First-principles data

* CuRhHf2 in P4/mmm: r²SCAN E_above_hull 61 meV per atom, cohesive energy Ec 6.02 eV/atom, DOS at the Fermi level 0.74 per eV per atom, band value of the electronic specific heat coefficient 7.00 mJ/(mol K²), crystallographic density Dx 12.78 g/cm³, ΔHf (incl. SOC) -0.508 eV/atom
* cubic NbBaO3, pressure: 10 GPa: r²SCAN lowest ω_opt(Γ) (< 0 if imaginary) 153.3 cm-1, αV/3 (300 K) 4.893 ×10⁻⁶ K⁻¹, overall Grueneisen parameter (T = 300 K) 1.333, Cp (300 K) 100.15 J/(mol K), entropy at 298.15 K 102.30 J/(mol K)
* AlB2-type NbB2 in P6/mmm: PET-OMAD-S (machine-learned potential) lowest ω_opt(Γ) (< 0 if imaginary) 402.6 cm-1, αV/3 (300 K) 8.115 ×10⁻⁶ K⁻¹, basal-plane linear expansion coefficient α⊥ at 300 K -4.010 ×10⁻⁶ K⁻¹, c-axis coefficient of thermal expansion (CTE) at 300 K 32.36 ×10⁻⁶ K⁻¹, overall Grueneisen parameter (T = 300 K) 2.014, Cp (300 K) 50.64 J/(mol K) [measured: linear thermal expansion coefficient 8 10⁻⁶/K, linear thermal expansion coefficient 5.51 10⁻⁶/K (polycrystal, in the basal plane, 298 to 1023 K, high-temperature X-ray diffraction), linear thermal expansion coefficient 8.5 10⁻⁶/K (powder, along c, 300 K, high-temperature X-ray diffraction), heat capacity 48 J/(mol K) (hexagonal)]
* AuPtHf in P4/mmm: r²SCAN E_above_hull 44 meV per atom, cohesive energy Ec 6.09 eV/atom, DOS at the Fermi level 0.34 per eV per atom, band value of the electronic specific heat coefficient 2.37 mJ/(mol K²), crystallographic density Dx 17.88 g/cm³, ΔHf (incl. SOC) -0.937 eV/atom
* AlPtSc in Pnma: r²SCAN, harmonic upper edge divided by lower edge of the lowest-frequency gap in the r2SCAN phonon spectrum (set to 1 without a gap) 1.21, DFT-r2SCAN zero point energy 35.5 meV per atom, S_vib(298 K, r2SCAN) 94.2 J/(mol K)
* Ir2ScB2 in I4/mmm: r²SCAN E_above_hull 47 meV per atom, cohesive energy Ec 6.90 eV/atom, DOS at the Fermi level 0.34 per eV per atom, band value of the electronic specific heat coefficient 4.00 mJ/(mol K²), crystallographic density Dx 12.17 g/cm³, ΔHf (incl. SOC) -0.754 eV/atom
* Sc6SbO12 in R-3: r²SCAN, harmonic S_vib(298 K, r2SCAN) 346 J/(mol K), highest optical phonon frequency at the Gamma point calculated with r2SCAN without LO/TO splitting 730 cm-1, max. imag. phonon freq. (r2SCAN, listed as negative, 0 if none) 0 cm-1, lowest Γ-point optical phonon frequency (r2SCAN, negative if imaginary) 126 cm-1, mode-averaged phonon frequency ω_avg from the r2SCAN meta-GGA 352 cm-1, DFT-r2SCAN zero point energy 65.5 meV per atom
* NiCoCa in Imma: r²SCAN E_above_hull 106 meV per atom, cohesive energy Ec 3.79 eV/atom, DOS at the Fermi level 0.58 per eV per atom, band value of the electronic specific heat coefficient 4.08 mJ/(mol K²), crystallographic density Dx 5.61 g/cm³